First-principles data

monoclinic Y$_2$NCl$_3$ (#15) | PBE | computed band gap: 3.7 eV
antifluorite Na$_2$Se (#225) | GW (G0W0 from PBE) | computed band gap: 3.7 eV
2H-AlN | HSE06+D3(BJ) | computed band gap: 5.5 eV; vs experiment: band gap 6.2 eV (2H, direct)
trigonal AgPbTeI (#156) | DD-r2SCANH with spin-orbit coupling | computed band gap: 1.1 eV
zinc-blende ZnSe (F-43m) | PBE | computed band gap: 1.2 eV; vs experiment: band gap 2.7 eV (p-type)
tetragonal SnCl$_4$ (#139) | HSE06@PBE | computed band gap: 2.3 eV
cubic CuZnGe (#216) | r2SCAN | computed band gap: 0.0 eV
cubic CsGeI3 (Pm-3m) | HSE06 | computed band gap: 0.7 eV; vs experiment: CsGeI3 (R3m): band gap 1.63 eV
LuAgTe2 (P-3m1) | HSE06 | computed band gap: 1.2 eV
defect chalcopyrite HgAl$_2$S$_4$ | HSE06 | computed band gap: 3.1 eV
monoclinic Y$_2$Ti$_3$O$_9$ (#11) | HSE06 | computed band gap: 4.1 eV
phenacite-type Li$_2$WO$_4$ | HSE06 | computed band gap: 6.9 eV; vs experiment: optical gap 4.1 eV (direct allowed Tauc fit, UV-Vis Kubelka-Munk Tauc plot)
β-SiC, uniaxial strain ε = -2% along [110] | GFN1-xTB (tight binding) | computed band gap: 1.8 eV; vs experiment: unstrained SiC (3C, F-43m): band gap 2.2 eV (bulk)
triclinic Rb$_2$Mn$_3$S$_4$ (#1) | r2SCAN+rVV10 | computed band gap: 1.8 eV
MoSeTe, 2D sheet | HSE06 (remark: doubtful: the step to a band edge, which was taken from another method's bands, may not hold here) | computed band gap: 0.3 eV
vacancy-ordered double perovskite Rb$_2$SnCl$_6$ | GW (G0W0 from PBE) | computed band gap: 5.1 eV; vs experiment: optical gap 4.42 eV (powder, diffuse reflectance)
ZrHfTi2O8 (P-1) | GLLB-SC | computed band gap: 4.2 eV
B1 LiCl, (110) in-plane biaxial strain of -3% | GW (G0W0 from PBE) | computed band gap: 9.0 eV; vs experiment: unstrained LiCl (NaCl structure, Fm-3m): band gap 9.3 eV
tetragonal BeGeN$_2$ (#122) | G0W0 with spin-orbit coupling | computed band gap: 5.0 eV; vs experiment: BeGeN2 (Pmc21): band gap 4.9 eV (powder, diffuse reflectance)
cubic SrF$_2$ (#225) | GW (G0W0 from PBE) | computed band gap: 10.2 eV
MgZnO2 (P-6m2), -2% uniaxial strain along [1-100] | HSE06@PBE | computed band gap: 3.0 eV; vs experiment: Mg0.5Zn0.5O (alloy): band gap 4.5 eV (film, metastable solid solution)
cubic In$_4$SnS$_4$ (#205) | HSE06 | computed band gap: 2.2 eV
tetragonal B$_3$N$_2$P (#119), (100) in-plane biaxial strain of +2% | PBE | computed band gap: 1.0 eV
hexagonal Mn$_2$GeTe$_3$ (#194) | HSE06 | computed band gap: 0.8 eV
NaInSnSe4 (I-4) | r2SCAN+rVV10 | computed band gap: 1.9 eV
orthorhombic SiP (#36) | an optimally tuned hybrid | computed band gap: 2.0 eV; vs experiment: band gap 1.71 eV
tetragonal HfHg (#129) | r2SCAN | computed band gap: 0.0 eV
CaAl2Si2-type BaMg$_2$As$_2$ | r2SCAN | computed band gap: 1.4 eV
monoclinic NiSn$_{17}$OSe$_{35}$ (#8) | r2SCAN+rVV10 | computed band gap: 0.6 eV
K3Ag2Cl5 (Imm2) | DD-RSH-CAM with spin-orbit coupling | computed band gap: 6.3 eV
monoclinic NH$_4$H$_2$PBr$_2$ (#12) | r2SCAN+D4 | computed band gap: 3.4 eV
LiFe2As2 (P21) | r2SCAN | computed band gap: 0.0 eV